First-principles data

| Crystal | Symmetry | Case | Method | Result | measured |
|---|---|---|---|---|---|
| CuCrO4 | P-1 | - | r2SCAN+U | net magnetic moment 0.00 μB/atom | - |
| 1T-PdSe2 | - | -1.2% uniaxial strain along [0001] | r²SCAN | volume 20.4 Å³/atom | unstrained PdSe2 (Pbca): volume 21.20 Å³/atom (diffraction) |
| orthorhombic ordered YCoSi0.5Ge0.5 | Imma | - | r²SCAN | mean distance from Ge to its 4 nearest neighbours 2.415 Å | - |
| orthorhombic TlV2S4 | Imm2 | - | r²SCAN | distance to the next valence band of its spin 0.41 eV | - |
| TaSi | Pnma | -0.5% uniaxial strain along [001] | OFR2 | volume 15.0 Å³/atom | - |
| tetragonal Fe6CoAl | P4/mmm | - | r²SCAN | states at the Fermi level 0.39 per eV per atom | - |
| orthorhombic ordered Hf2.5Zr2.5Ga3 | Amm2 | - | r²SCAN | volume 20.0 Å³/atom | - |
| monoclinic Zn2TiO4 | C2/m | - | r²SCAN | shear modulus 51.9 GPa; Young's modulus 128 GPa; Poisson ratio 0.23; density 5.12 g/cm³; hydrostatic bulk modulus 39.0 GPa; universal anisotropy index 5.3 | Zn2TiO4 (alloy, Fd-3m): bulk modulus 162 GPa (synchrotron XRD in a diamond-anvil cell); Zn2TiO4 (spinel, Fd-3m): density 5.32 g/cm³ (X-ray density) |
| orthorhombic NiCuSn2 | Pmma | - | r²SCAN | permittivity at 633 nm (ε1) -9.7; permittivity at 633 nm (ε2) 17 | - |
| tetragonal CaAgFeF6 | P42nm | - | r2SCAN+U | density 3.99 g/cm³ | - |
| tetragonal YRuSn3 | I4mm | - | r²SCAN | mean interband ε2 from 800 to 2500 nm 27 | - |
| cubic HfZrFeCo | F-43m | - | r²SCAN | colour CIELAB (L*) 77; colour CIELAB (a*) 0.00; colour CIELAB (b*) 1; colour CIELAB (C*) 1 | - |